DFT results

With r²SCAN+rVV10, we obtain for amorphous Hf89Y11 oxide (remark: a learned potential made the glass) a vibrational entropy at 300 K of 2.47 k_B per atom and a zero-point energy of 66.7 meV/atom. With r²SCAN+rVV10, we obtain for Zr-Al-Hf-Y-O glass (cation ratio Zr:Al:Hf:Y = 47:31:11:11) (remark: a learned potential made the glass) a vibrational entropy at 300 K of 2.13 k_B per atom and a zero-point energy of 73.5 meV/atom. With PBEsol+DMFT, we obtain for Au1 Ni2 Sn2 in No. 156 (under an applied pressure of 9 GPa) an electronic heat capacity coefficient γ of 5.095 mJ/(mol K²). With PBEsol+DMFT, we obtain for Ti6CrSb2 in Amm2 (-2% uniaxial strain along [001]) an electronic heat capacity coefficient γ of 25.092 mJ/(mol K²). Calculations on NbMoSe5 in P21/m with r²SCAN+rVV10 yield an energy above hull of 61 meV/atom, a cohesive energy of 4.47 eV/atom, a states at Fermi level of 0.19 per eV per atom, an unenhanced Sommerfeld coefficient of 3.08 mJ/(mol K²) and a density of 6.33 g/cm³. Calculations on Cu4 Ge1 Si1 Ti3 in No. 174 with PBEsol+DMFT yield an electronic heat capacity coefficient γ of 13.140 mJ/(mol K²). Calculations on Ge1 La1 Pd1 in No. 194 with PBEsol+DMFT yield an electronic heat capacity coefficient γ of 7.143 mJ/(mol K²). With r2SCAN, we obtain for Ga1 Ir4 Si3 Zr2 in No. 115 an energy above hull of 66 meV/atom, a cohesive energy of 6.60 eV/atom, a states at Fermi level of 0.50 per eV per atom, an unenhanced Sommerfeld coefficient of 11.7 mJ/(mol K²), a density of 11.49 g/cm³ and a formation energy with spin-orbit coupling of -0.912 eV/atom. With r2SCAN, we obtain for Ta2NbFe8Ga in P3m1 an energy above hull of 76 meV/atom, a cohesive energy of 5.26 eV/atom, a states at Fermi level of 0.66 per eV per atom, an unenhanced Sommerfeld coefficient of 18.7 mJ/(mol K²), a density of 10.14 g/cm³ and a formation energy with spin-orbit coupling of -0.052 eV/atom. With r²SCAN+rVV10, we obtain for As4 Ca1 La3 in No. 221 an energy above hull of 88 meV/atom, a cohesive energy of 5.00 eV/atom, a states at Fermi level of 0.65 per eV per atom, an unenhanced Sommerfeld coefficient of 12.24 mJ/(mol K²) and a density of 5.44 g/cm³. Calculations on Ca1 Ni2 Pt1 in No. 166 with r2SCAN yield an energy above hull of 97 meV/atom, a cohesive energy of 4.67 eV/atom, a states at Fermi level of 0.58 per eV per atom, an unenhanced Sommerfeld coefficient of 5.44 mJ/(mol K²), a density of 9.36 g/cm³ and a formation energy with spin-orbit coupling of -0.392 eV/atom. With r2SCAN, we obtain for face-centered cubic Rh a mean linear thermal expansion coefficient at 300 K of 8.201 10⁻⁶/K, a mean Grüneisen parameter at 300 K of 2.371, a heat capacity at constant pressure at 300 K of 24.82 J/(mol K) and an entropy at 298.15 K of 31.52 J/(mol K). In the lab, it shows a linear thermal expansion coefficient of 8.3 10⁻⁶/K (273 to 373 K), a Grüneisen parameter of 2.26 (at normal volume (V/V0 = 1)), a heat capacity of 25.4 J/(mol K) (293 to 373 K) and a standard entropy of 31.5 J/(mol K) (298.15 K, evaluated compilation). Calculations on Al2 Ca1 Pt7 Sr2 in No. 166 with r2SCAN yield an energy above hull of 8 meV/atom, a cohesive energy of 5.43 eV/atom, a states at Fermi level of 0.36 per eV per atom, an unenhanced Sommerfeld coefficient of 10.2 mJ/(mol K²), a density of 11.96 g/cm³ and a formation energy with spin-orbit coupling of -1.009 eV/atom. Calculations on Au1 Ni1 in No. 129 (under an applied pressure of 6 GPa) with PBEsol+DMFT yield an electronic heat capacity coefficient γ of 16.902 mJ/(mol K²). Calculations on Ag2PbCuBr6 in P1 with r²SCAN+rVV10 yield an energy above hull of 61 meV/atom, a cohesive energy of 2.80 eV/atom, a states at Fermi level of 0.22 per eV per atom, an unenhanced Sommerfeld coefficient of 5.2 mJ/(mol K²), a density of 5.83 g/cm³ and a formation energy with spin-orbit coupling of -0.526 eV/atom. Calculations on Au9 Bi2 La1 in No. 166 with r2SCAN yield an energy above hull of 36 meV/atom, a cohesive energy of 3.53 eV/atom, a states at Fermi level of 0.39 per eV per atom, an unenhanced Sommerfeld coefficient of 11.0 mJ/(mol K²), a density of 15.12 g/cm³ and a formation energy with spin-orbit coupling of -0.243 eV/atom.